First-principles data

orthorhombic SiAs2 (space group Pbam) by r²SCAN+rVV10 -> V/N 23.3 Å³ per atom; vs lab value: SiAs2 (Pa-3): volume = 18.21 Å³/atom (diffraction)
Ba2GeSi3O10 (space group P2_1) by r²SCAN shifted to the HSE06 gap -> n_∞ 1.63, ε_∞ 2.64, n at 589 nm 1.64, zero-frequency electronic birefringence Δn(0) 0.032, double refraction for 589 nm light 0.033, ν_d 65
RbSc5Te8 (space group C2/m) by r²SCAN+rVV10 -> V_zz at the Rb nucleus 2.95 ×10²¹ V/m², EFG asymmetry parameter η at the Rb site 0.68, magnitude of the Rb quadrupole coupling constant 9.52 MHz, highest-frequency Rb NQR line 5.11 MHz
KTlSr2Cl6 (space group R3) by r²SCAN+rVV10 shifted to the HSE06 gap -> n_∞ 1.68, ε_∞ 2.82, n at 589 nm 1.71, zero-frequency electronic birefringence Δn(0) 0.017, double refraction for 589 nm light 0.018, ν_d 35
melt-quenched amorphous As13S31Se56 by r²SCAN+rVV10 (remark: a learned potential made the glass) -> mass density (ρ) 3.62 g/cm3
Ba3Ta5O15 (space group P4/mbm), (210) face by r2SCAN -> surface energy γ 1.24 J/m²
NbMn3Rh4 (space group P4/mmm) by r2SCAN -> Nb atomic magnetic moment μ(Nb) -0.10 μ_B, Rh atomic magnetic moment μ(Rh) 0.58 μ_B
MgSi (space group P-1) by r2SCAN -> real relative permittivity (n² − k²) at 633 nm 14, imaginary dielectric function ε_2(633 nm) 18
Pr2Mn3Sb4S12 (space group P-1) by r²SCAN shifted to the HSE06 gap -> n at 589 nm along the indicatrix axis 19° from the crystallographic c axis 3.27, n (λ = 589 nm, E at 50° to b) 3.46, refractive index at 589 nm in a direction 41° from the a axis 3.71
SrBi2OsO8 (space group Cmmm) by r²SCAN shifted to the HSE06 gap -> computed excess of the optical onset over the energy gap 0.27 eV, direct optical absorption onset E_onset at 10 μm⁻¹ 0.77 eV, theoretical maximum power conversion efficiency of a 0.5 μm thick solar cell from direct absorption 11.7 %
BiCuVO5 (space group P2_12_12_1) by r2SCAN (remark: the magnetic order is undecided) -> magnetization M 0.12 μB per atom
CsK4CuAs2 (space group P6_3/mmc) by r²SCAN+rVV10 shifted to the HSE06 gap -> computed excess of the optical onset over the energy gap 0.67 eV, direct optical absorption onset E_onset at 10 μm⁻¹ 2.18 eV, α_dir(589 nm) 7.9 per μm, theoretical maximum power conversion efficiency of a 0.5 μm thick solar cell from direct absorption 18.6 %
La3CuSnSe7 (space group P6_3) by r²SCAN+rVV10 -> energy above the ground-state hull 0.0 meV per atom, cohesive energy per atom 4.92 eV atom⁻¹, calculated density 6.09 g/cm3, energy of formation including the spin-orbit interaction -1.653 eV atom⁻¹; vs lab value: density = 6.1208 g/cm³ (hexagonal, calculated from X-ray cell)
Fe3S4 (space group Fd-3m) by PBEsol (remark: doubtful) -> V/N 14.1 Å³ per atom; vs lab value: Fe3S4 (R-3m): volume = 17.13 Å³/atom (diffraction)
GeSi15F64 (space group P-43m) by rev-vdW-DF2 -> V/N 16.1 Å³ per atom
SnMo6Te6 (space group C2/m) by r²SCAN+rVV10 -> centre of gravity of the occupied Te 5s states with respect to the Fermi energy -11.82 eV, number of 5p electrons per tellurium atom in filled states 4.3, centre of gravity of the occupied Te 5p states with respect to the Fermi energy -3.40 eV